First-principles data

* MgGe2O5 (P-1, triclinic), interstitial oxygen (O_i): r²SCAN with HSE06 band edges charge-state transition level (+/2+) referenced to the VBM 0.73 eV, charge-state transition level (+/2+) under the CBM 3.93 eV, charge-state transition level (0/+) referenced to the VBM 1.08 eV, charge-state transition level (0/+) under the CBM 3.58 eV, charge-state transition level (−/0) referenced to the VBM 2.76 eV, charge-state transition level (−/0) under the CBM 1.90 eV
* AcNiSbH (P3m1, trigonal): DFT-r2SCAN total DOS at the Fermi energy calculated with SOC 0.45 per eV per atom
* amorphous Hf74La17Si9 oxynitride with 30% N: r²SCAN+rVV10 (remark: a learned potential made the glass; this method failed its lab check; its conductivities tend to be low) thermal conductivity at 600 K from Allen-Feldman theory 0.864 W/(m K)
* Cs8Ta6O19 (caesium hexatantalate) (I4/m, tetragonal): DFT-r2SCAN stiffness coefficient c16 2.2 GPa
* Lu2GaTe (R-3m): DFT-r2SCAN mass density 8.834 g cm⁻³, average nearest-neighbor distance 2.916 Å, cell length a 4.018 Å, lattice parameter c 22.07 Å, average Lu-site bond length (6 nearest neighbors) 2.963 Å
* manganese titanium sulfide Mn2TiS6 (P-3m1, trigonal): r²SCAN+rVV10 magnetic moment 0.67 Bohr magnetons per atom
* Ba2NiThO6 (Fm-3m), compare: mixture: PBEsol against the same mixture formation energy with respect to competing phases (PBEsol) 55 meV per atom
* InPS4 (I-4): r²SCAN+rVV10 calculated smallest valence-to-conduction band separation at the same k-point 2.90 eV; vs observed: band gap 3.44 eV
* Mn2VF6 (P42/mnm): DFT-HSE06 calculated energy gap 3.04 eV
* intermetallic PaSc2Co2 (Immm, orthorhombic): DFT-r2SCAN mean Bader basin volume V_Bader of Pa 25.7 Å³, mean Bader basin volume V_Bader of Sc 12.4 Å³, mean Bader basin volume V_Bader of Co 20.1 Å³
* rhombohedral double perovskite Sr2CrOsO6: r²SCAN+SOC orbital moment μL of Cr for spins parallel to the c axis -0.023 μ_B, orbital moment μL of O for spins parallel to the c axis 0.007 μ_B, mL(Cr) with spins along the a direction -0.023 μ_B, mL(O) with spins along the a direction 0.007 μ_B
* CdGeN2 (cadmium germanium nitride) (Pna21, orthorhombic), aluminum-for-germanium substitution (AlGe): r²SCAN with HSE06 band edges (remark: further charges may be stable) charge-state transition level (−/0) referenced to the VBM 0.58 eV, charge-state transition level (−/0) under the CBM 1.68 eV
* aluminum vanadium fluoride AlVF5 (Immm, orthorhombic): DFT-HSE06 largest absolute integrated magnetization in any V atomic sphere 2.26 μ_B
* cubic BAs (F-43m), vacancy of As next to a vacancy of B: DFT-r2SCAN (remark: v_As–v_B(-1) can rearrange into a lower defect; v_As–v_B can rearrange into a lower defect; v_As(0) can rearrange into a lower defect) binding energy (> 0 is attractive) for (v_As-v_B)′ from v_As^× + v_B′ 2.40 eV
* yttrium chromium titanium oxide YCrTiO5 (Pbam, orthorhombic): DFT-HSE06 calculated smallest valence-to-conduction band separation at the same k-point 4.00 eV
* Y6P2TeSe3 (C2/m, monoclinic): DFT-r2SCAN Y 4d projected DOS at the Fermi level (states/eV per Y atom) 0.47, P 3p projected DOS at the Fermi level (states/eV per P atom) 0.036, Te 5s projected DOS at the Fermi level (states/eV per Te atom) 0.004, Te 5p projected DOS at the Fermi level (states/eV per Te atom) 0.050, Se 4p projected DOS at the Fermi level (states/eV per Se atom) 0.048